Simulation summary

r2SCAN+rVV10 predicts that Heusler Ru2TaGa has a calculated E_g of 0.0 eV.
r2SCAN gives NaVO2 [P6_3/mmc] a calculated minimum direct band gap of 0.70 eV.
r2SCAN gives NaBiHf2O6 [P4/mmm] (at 5 GPa) a volume strain ε_V of -2.589 %.
G0W0 with spin-orbit coupling predicts that HfSiTe4 [Cmc2_1] has a calculated E_g of 0.8 eV.
MEAM (force field) predicts that Fe2Co [R32] (-2.25% biaxial strain in the (0001) plane) has a strain-induced change in total energy of 13.82 meV/atom and a half-trace of the in-plane stress tensor (compression negative) of -9.034 GPa.
PET-OMAD-S (machine-learned potential) gives LiPtGa2 [Fm-3m] (remark: without LO-TO splitting) an ω_max(Γ) of 345 cm-1.
PBEsol gives NaCl-type potassium hydride a longitudinal sound velocity v_l (polycrystalline) of 4.425 km s⁻¹, an aggregate shear-wave velocity V_S of 2.712 km s⁻¹ and an elastic-constant Debye temperature T_D of 318.1 K.
PET-OMAD-S (machine-learned potential) gives Ta2NbW5C2N6 [I4mm] (remark: doubtful: it relaxed to a cell whose proportions differ from the given one's by over 8%) a polycrystalline shear modulus in the Voigt-Reuss-Hill approximation of 115.1 GPa, a Hill Young's modulus E_H of 308.2 GPa, a maximum phonon frequency at Γ (simulation cell) of 732.5 cm-1, a ΔH_mix relative to TaNb3CN3 (P4mm) and TaW3CN3 (P4mm) of 26.09 meV/atom, a Poisson's ratio ν_H in the Hill approximation of 0.338 and a longitudinal sound velocity v_l (polycrystalline) of 5.684 km s⁻¹.
r2SCAN gives hexagonal magnesium diboride (remark: doubtful: it includes the strain energy of another functional's geometry) an E_f of -0.2 eV per atom. When it is measured, the formation enthalpy is -55.66 kJ/mol, or -0.1923 eV/atom (calorimetry).
r2SCAN gives ordered W0.625Mo0.375 [R32] an electronic DOS in a window of about ±0.2 eV centered on the Fermi energy of 0.404 states/eV per atom, a polycrystalline shear modulus in the Voigt-Reuss-Hill approximation of 126.1 GPa, a Hill Young's modulus E_H of 331.4 GPa, an elastic modulus C11 of 455.6 GPa, an elastic modulus C12 of 198.6 GPa and an elastic modulus C13 of 236.9 GPa.
PBEsol gives Ca2Pd2Ag [Immm] a unit-cell edge length a of 4.472 angstrom, a lattice parameter b of 5.673 angstrom, a c-axis length of 8.374 angstrom, a volumetric mass density of 6.266 g/cm³ and an avg. NN distance r_NN of 2.768 angstrom.
SCAN gives lithium gallium oxide [I4_1/amd] a calculated E_g of 4.1 eV. When LiGaO2 (Pna21) is measured, the band gap is 5.6 eV (powder, optical band gap).
r2SCAN predicts that LiYSe2 [R-3m] (carriers: holes, per-atom: 0.1) has a r2SCAN-calculated critical temperature for superconductivity at a hole doping level of 0.1 per atom of 0.0 K, a superconducting T_c from an anisotropic r2SCAN calculation at a hole concentration of 0.1 per atom of 0.0 K, a λ (r2SCAN, 0.1 holes/atom) of 0.27 and a r2SCAN ω_ln for hole doping of 0.1 per atom of 14.5 meV.
optB86b-vdW predicts that TeSe [P3_121] has an E_f of 0.0 eV per atom.
PBEsol gives Li substituting for Zn (site 2 of 2) in Zn3P2S8 [P-4n2] (1 in 6) an energy of substitution of 0.1 eV.
r2SCAN+U predicts that Cs2Co2O5 [P1] has a net magnetic moment μ of 0.0 μ_B/atom.
HSE06 predicts that CaHgSn2O6 [R3] has a calculated E_g of 2.8 eV.
r2SCAN+rVV10 predicts that KNaLuF5 [P-1] has a frequency of the softest optical mode at the Brillouin-zone center of 62 cm-1 and a frequency of the highest optical mode at the Γ point (LO–TO splitting included) of 488 cm-1.
PBE predicts that TiRhAl2 [P-6m2] (on the lattice of TiAgAl2) has an electronic DOS in a window of about ±0.2 eV centered on the Fermi energy of 0.868 states/eV per atom and an average electron speed at the Fermi level of 2.993 10⁵ m/s.
phonons alone in r2SCAN, at 300 K gives zirconium silicon telluride [P4/nmm] a mean free path of conduction electrons at 300 K with the r2SCAN meta-GGA of 15.1 nm.
r2SCAN gives In3IBr2 [Cmcm] an ε_∞ of 7.94.
PBE+D3(BJ) predicts that SrSn2Sb2 [P-3m1] has a calculated E_g of 0.0 eV.
r2SCAN predicts that SnSi4Se2S4 [I-4m2] has a net magnetic moment μ of 0.0 μ_B/atom.
PBEsol gives Li3Al3(BO3)4 [I-43d] an E_f of -2.6 eV per atom.
r2SCAN+rVV10 predicts that CaMgBiI [P-3m1] has a volumetric mass density of 4.88 g/cm³, a ΔE vs. competing phases of 13 meV/atom and an E_coh of 3.12 eV per atom.
r2SCAN predicts that LiGaGe [P63mc] has an atomic volume of 17 Å³/atom. Measurements on it find a volume of 17.07 Å³/atom (diffraction).
r2SCAN+rVV10 gives As2O3 [Fdd2] a ΔE vs. competing phases of 21 meV/atom.
PBEsol predicts that fluorite-type strontium dichloride [Fm-3m] has an atomic volume of 27 Å³/atom. In experiments on it, the volume is 28.30 Å³/atom (diffraction).
PBEsol, Reuss's bound at 300 K predicts that AgZn3 [P6_3/mmc] has a bulk modulus in the Reuss approximation at 300 K calculated with the PBEsol functional of 95 GPa.
PET-OMat-S+D3(BJ) (machine-learned potential) predicts that half-Heusler niobium iron antimonide has an average κ_L at 300 K of 30.04 W m⁻¹ K⁻¹ and a mean κ_lat of the monoisotopic crystal at T = 300 K of 30.35 W m⁻¹ K⁻¹. In the lab, it shows a thermal conductivity of 14 W/(m K) (polycrystal, 295 K, laser flash).
r2SCAN predicts that yttrium titanium oxysulfide [I4/mmm] has an atomic volume of 15 Å³/atom.
HSEsol gives ordered Y2GeBr0.5Cl1.5 [Pm] an E_f of -1.8 eV per atom.